| Compound | Symmetry | System | Theory | Remark | Highest Γ-point phonon frequency [cm⁻¹] | measured |
|---|---|---|---|---|---|---|
| Sr2ZnBi2 | Cmc21 | - | r2SCAN | without LO-TO splitting | 152 | - |
| cesium sodium iron chloride double perovskite | - | +0.75% shear strain between [001] and [110] | MACE-MPA-0 (machine-learned potential) | without LO-TO splitting | 254 | unstrained Cs2NaFeCl6 (Fm-3m): highest zone-centre phonon 299.7 cm⁻¹ (single crystal, 110 K, polarised Raman scattering) |
| V2Rh3Ir3 | P-6m2, No. 187 | - | PBEsol | without LO-TO splitting | 262 | - |
| Au2Se | P4/nmm, No. 129 | - | r²SCAN+rVV10 | without LO-TO splitting | 225 | - |
| LiTlNpCl6 | P-31c, No. 163 | - | r²SCAN+rVV10 | without LO-TO splitting | 325 | - |
| BaCaN4 | C2, No. 5 | -1% biaxial strain in the (001) plane | r2SCAN | without LO-TO splitting | 1611 | - |
| H2HgF4 | C2/m, No. 12 | at 6 GPa | optB88-vdW | without LO-TO splitting | 1756 | - |
| beta-selenium(IV) oxide | - | - | r²SCAN+rVV10 | without LO-TO splitting | 927 | - |
| CdAlAsSe | R3m, No. 160 | - | PBEsol | without LO-TO splitting | 339 | - |
| Sr3CoRhO6 | C2/c, No. 15 | - | r²SCAN+U | without LO-TO splitting | 625 | - |
| Mg3Pt2PdGa3 | P-62m | - | PET-MAD-S 1.6 (machine-learned potential) | without LO-TO splitting | 250 | - |
| ZrZn2Ga | Fm-3m, No. 225 | - | PBEsol | without LO-TO splitting | 192 | - |
| cobalt blue (CoAl2O4) | - | - | r²SCAN+U | without LO-TO splitting | 785 | highest zone-centre phonon 755 cm⁻¹ (single crystal, Raman) |
| SnHgS2 | P-3m1 | - | PET-OMat-S (machine-learned potential) | doubtful: it relaxed to a cell whose proportions differ from the given one's by over 8%; without LO-TO splitting | 340 | - |
| RhBiSe | P213 | on the lattice of RhSbSe | r2SCAN | without LO-TO splitting | 245 | - |
| CuSiP2 | I-42d | - | r2SCAN | without LO-TO splitting | 466 | - |
| AgCoF3 | P-1, No. 2 | - | r²SCAN+U | without LO-TO splitting | 430 | - |
| chalcopyrite InGaP2 | I-42d | - | r2SCAN | without LO-TO splitting | 372 | InGaP2 (alloy, F-43m): highest zone-centre phonon 372 cm⁻¹ (infrared transmission) |
| D022 Pd3In | - | -1% biaxial strain in the (110) plane | r2SCAN | without LO-TO splitting | 203 | - |
| V8Ge | I4/mmm, No. 139 | - | SevenNet-0 (machine-learned potential) | without LO-TO splitting | 227 | - |
| Ba2Y2LiAg3 | I4mm, No. 107 | - | HSE06 | without LO-TO splitting | 288 | - |
| Be2Zn2S3Se | Pm, No. 6 | - | PET-OMat-S (machine-learned potential) | without LO-TO splitting | 527 | - |
| BSe | R-3m | at 1.5 GPa | PET-OMAD-S+D3(BJ) (machine-learned potential) | without LO-TO splitting | 1035 | - |
| LiZn(CO3)(OH) | Pmn21, No. 31 | - | r2SCAN | without LO-TO splitting | 3505 | - |